Calculated properties

Formula & Space group & System & Method & Remark & Result & observed \\
\hline
Hf4NiPd7Pb4 intermetallic & P-43m, cubic & - & MACE-MPA-0 (machine-learned potential) & without LO-TO splitting & top optical phonon 144 cm⁻¹ & - \\
CsBa2SnS4Cl & I4/mcm, tetragonal & - & r2SCAN+rVV10 & - & nearest neighbours (Sn–S) 2.39 Å; nearest neighbours (Ba–S) 3.10 Å; nearest neighbours (Ba–Cl) 3.27 Å; nearest neighbours (Cs–Cl) 3.55 Å & - \\
LiVMoO6 (lithium vanadium molybdenum oxide) & Cm, monoclinic & - & r2SCAN & - & electron mass (along b) 2.4 m_e; electron mass (at 10° from a) 8.7 m_e & - \\
ErCuGe & P63mc & (10-10) surface, ending in CuGe over 2 Er & r2SCAN & - & tensile surface stress averaged over directions 0.9 N/m & - \\
Cu2HgSnSeS3 & Cm & - & r2SCAN & - & bulk over shear modulus 2.87; longitudinal sound speed 4.13 km/s; transverse sound speed 2.01 km/s; mean sound speed 2.26 km/s; Debye temperature 240 K; minimum lattice thermal conductivity 0.58 W/(m K) & - \\
AgBiP2Se6 & R-3 & - & r2SCAN and r2SCAN+rVV10 & - & static permittivity 19 & - \\
TiSnTaSe6 (titanium tin tantalum selenide) & P3m1, trigonal & - & TASK & - & density of states within about 0.4 eV of the Fermi level 0.289 states/eV per atom & - \\
HgGa4As4Se & R3m & - & r2SCAN+rVV10 & - & highest mode slope 4.3 cm-1/GPa; highest mode Gruneisen parameter 1.08; least Gruneisen parameter of modes from 50 cm-1 -0.9; bulk modulus 70 GPa & - \\
Rb2Pt(OH)6 & P-3 & - & r2SCAN+rVV10 shifted to the HSE06 gap & - & refractive index at 589 nm (across c) 1.75; refractive index at 589 nm (along c) 1.81 & - \\
ZrSe2/WTeS van der Waals heterostructure & - & - & HSE06 with r2SCAN's spin-orbit shift & - & calculated lower sheet's gap 1.649 eV; calculated upper sheet's gap 1.075 eV & - \\
Sr2HfTe4 (strontium hafnium telluride) & Pbam, orthorhombic & - & r2SCAN+rVV10 & - & nearest neighbours (Hf–Te) 2.85 Å; nearest neighbours (Sr–Te) 3.24 Å & - \\
KUF6 (potassium uranium fluoride) & R-3, rhombohedral & (11-20)-oriented surface, t_film = 7.7 Å & LDA+U & doubtful: it includes the strain energy of another functional's geometry & surface energy 0.1 J/m² & - \\
SrYAl6 intermetallic & Pmm2, orthorhombic & - & r2SCAN & - & states at the Fermi level per eV per atom of its element (Sr 4d) 0.39; states at the Fermi level per eV per atom of its element (Y 4d) 0.80; states at the Fermi level per eV per atom of its element (Al 3p) 0.28 & - \\
CaCuSbTe3 & P2_1/m, monoclinic & - & r2SCAN+rVV10 & - & quadrupole coupling size (Cu) 13.4 MHz; highest NQR line (Cu) 6.75 MHz; field gradient Vzz (Sb) -6.46 ×10²¹ V/m²; field gradient's asymmetry (Sb) 0.64; quadrupole coupling size (Sb) 84.8 MHz; highest NQR line (Sb) 23.8 MHz & - \\
CaV2O5 (calcium vanadium oxide) & Pmmn, orthorhombic & - & r2SCAN+U & - & highest mode slope 0.2 cm-1/GPa; highest mode Gruneisen parameter 0.02; least Gruneisen parameter of modes from 50 cm-1 0.02; bulk modulus 70 GPa & - \\
Ba2Ir2Si2B & C2/m, monoclinic & - & r2SCAN & - & states at the Fermi level per eV per atom of its element (Ba 5d) 0.37; states at the Fermi level per eV per atom of its element (Ir 5d) 0.28; states at the Fermi level per eV per atom of its element (Si 3p) 0.30; states at the Fermi level per eV per atom of its element (B 2p) 0.18 & - \\
Ca2Zn17 intermetallic & R-3m, rhombohedral & - & r2SCAN & - & plasma frequency 4.81 eV; rms Fermi velocity 6.70 ×10⁵ m/s; resistivity times mean free path 15.2 ×10⁻¹⁶ Ω m²; lowest plasma frequency 4.79 eV; highest plasma frequency 4.83 eV; resistivity times mean free path along best axis 14.9 ×10⁻¹⁶ Ω m² & - \\
HgHf2S4 (mercury hafnium sulfide) & P-3m1, trigonal & - & r2SCAN & - & energy of formation -1.5 eV per atom & - \\
ordered AlTe0.5Se0.5 & - & ultrathin sheet & r2SCAN & - & ionization potential 5.5 eV & - \\
Pt2SnO6 (platinum tin oxide) & C2/m, monoclinic & - & r2SCAN+rVV10 and r2SCAN & - & hole Frohlich coupling 2.15; hole polaron binding 106 meV; hole polaron mass 4.6 m_e; mean longitudinal polar phonon 52 meV & - \\
Hf4SnPbAs6 (hafnium tin lead arsenide) & I-42m, tetragonal & (100) plane strained biaxially by +0.8% & r2SCAN & - & lowest optical phonon at the zone centre (negative if imaginary) 12.82 cm⁻¹ & - \\
PtIn2I8 (platinum indium iodide) & C2/m, monoclinic & - & r2SCAN+rVV10 & - & band centre from the valence band top (filled shells, I 5p) -1.82 eV & - \\
KAgMoBr6 (potassium silver molybdenum bromide) & C2/c, monoclinic & - & HSE06 & - & calculated band gap 0.6 eV & - \\
RbGaGe (rubidium gallium germanide) & P6_3/mmc, hexagonal & - & EV93 & - & calculated smallest direct gap 0.426 eV & - \\
NaScP2S6 & Fdd2, orthorhombic & Hf_Sc, on 1 of 4 sublattice sites & optPBE-vdW & - & calculated widest gap near the Fermi level 2.420 eV; calculated gap between filled and empty levels 0.157 eV & - \\
KHfS2F & P2_1/m, monoclinic & Ba_K & HSE06 & - & transition level above valence band (+1/0) 2.67 eV; transition level below conduction band (+1/0) 0.08 eV & - \\
Ag2Cu2TiS4 (silver copper titanium sulfide) & I-42m, tetragonal & - & r2SCAN & - & rms displacement at 298 K (S, c) 0.122 Å; rms displacement at 298 K (S, perpendicular to c) 0.108 Å & - \\
LaYRu2Co2B4 & C222, orthorhombic & uniaxial strain ∥ [100]: +1.5% & BEEF-vdW & - & density of states within about 0.2 eV of the Fermi level 0.278 states/eV per atom; energy relative to the unstrained cell 2.586 meV/atom; uniaxial stress, positive in tension 4.115 GPa & - \\
TiHfZrTaSe8 & Cm & at 1 GPa & r2SCAN+D3(BJ) & - & lattice constant a 13.67 Å; lattice constant b 3.616 Å; lattice constant c 12.57 Å; density 6.819 g/cm³; mean distance to the nearest neighbour 2.587 Å; shortest distance from Hf to its first shell of neighbours 2.603 Å & - \\
LaNbO4 & P2/c & - & WC & - & calculated band gap 3.3 eV & LaNbO4 (monoclinic fergusonite, C2/c): band gap = 4.35 eV (powder, UV-vis diffuse reflectance) \\
Sc8Zr2In intermetallic & C2/m, monoclinic & - & r2SCAN & - & energy of formation -0.1 eV per atom & - \\
Mg2Pd2Au intermetallic & C2/m, monoclinic & - & r2SCAN & - & energy of formation -0.6 eV per atom & - \\